Q: What does DFT-r2SCAN give for Ti3Fe20B6 (Fm-3m)?
A: The boron electric field gradient (V_zz) is 0.34 ×10²¹ V/m², the asymmetry parameter η of the B EFG tensor is 0.00, the magnitude of e²qQ/h at the B site is 0.335 MHz and the highest B NQR frequency is 0.168 MHz.

Task: estimate the DD-RSH-CAM result for CdGaAsSe (R3m).
Answer: calculated VBM–CBM gap 1.09 eV

Task: estimate the r2SCAN+rVV10 result for Ca2N (R-3m).
Answer: plasma frequency 2.82 eV, root mean square (RMS) electron velocity on the Fermi surface 5.20 ×10⁵ m/s, electrical resistivity times electron MFP 32.2 ×10⁻¹⁶ Ω m², ω_p,min 0.90 eV, maximum Drude plasma frequency 3.39 eV and ρλ product along the best axis 22.2 ×10⁻¹⁶ Ω m²
Experimentally, it has a plasma energy of 2.78 eV (Drude-Lorentz fit to reflectivity).

Q: What does DFT-r2SCAN give for the (1 0 1) facet of MgSn2O3 (Pnma) (outermost layer Sn (out of SnO), subsurface O (out of Sn2O), Sn, O, Mg, O, 2 Sn (out of Sn2O), O (out of SnO) and O)?
A: The specific surface energy is 0.51 J/m2.

Task: estimate the RPA@r2SCAN result for TiV3N (P4/mmm) (remark: doubtful: it includes the strain energy of another functional's geometry).
Answer: formation energy referenced to the Pm-3m phases of Ti4N and V4N -8.643 meV/atom

Task: estimate the DFT-r2SCAN result for Li3Pa2ZrSe6 (C2/m).
Answer: E_f -1.51 eV/atom

Task: estimate the DFT-r2SCAN result for K4Na4Mg7CdH24 (C2/m).
Answer: mass per unit volume 1.90 g/cc and energy of cohesion 2.20 eV/atom

Task: estimate the r2SCAN with spin–orbit coupling result for electrons in BaGe2S5 (Fd-3m).
Answer: S (900 K, doping 1e+18 cm⁻³) -718 uV/K, S (900 K, doping 1e+19 cm⁻³) -520 uV/K, S (900 K, doping 1e+20 cm⁻³) -322 uV/K and S (900 K, doping 1e+21 cm⁻³) -132 uV/K

Task: estimate the DFT-r2SCAN result for Ru2CoAl4 (P4/mmm).
Answer: V/N 14.0 A^3/atom

Task: estimate the DFT-r2SCAN result for Nd2Zn6Ge3 (P-62m).
Answer: E_f -0.48 eV/atom

Q: What does DFT-r2SCAN give for Y4In5Ga2 (P2/m)?
A: The Y 4d electron count per atom (filled states) is 2.1, the normalized first moment of the occupied Y 4d projected density of states about E_F is -1.99 eV, the In 5s electron count per atom (filled states) is 1.1, the normalized first moment of the occupied In 5s projected density of states about E_F is -5.55 eV, the In 5p electron count per atom (filled states) is 2.1 and the normalized first moment of the occupied In 5p projected density of states about E_F is -2.41 eV.

Task: estimate the DFT-PBEsol result for CoGe2 (Cmce) (+2% strain along the [100] axis, no transverse cell relaxation).
Answer: D(E) averaged from about 0.4 eV below to about 0.4 eV above E_F 0.462 states/eV per atom, total energy per atom referenced to zero strain 4.041 meV/atom and applied uniaxial stress (σ > 0 for tension) 4.695 GPa

Task: estimate the r2SCANh result for NaCuU2V2O12 (P21).
Answer: V/N 16.8 A^3/atom

Q: What does BEEF-vdW give for SrAu5 (P6/mmm) (at the lattice parameters of SrPt5)?
A: The D(E) averaged from about 0.2 eV below to about 0.2 eV above E_F is 0.410 states/eV per atom.

Q: What does DFT-HSE06 give for RaCuSi2O6 (I4/mmm)?
A: The largest absolute integrated magnetization in any Cu atomic sphere is 0.74 Bohr magnetons.

Q: What does vdW-DF2 give for PdCuSn2 (Fm-3m)?
A: The frequency of the lowest Γ-point optical mode (negative values denote imaginary frequencies) is 33.41 cm-1.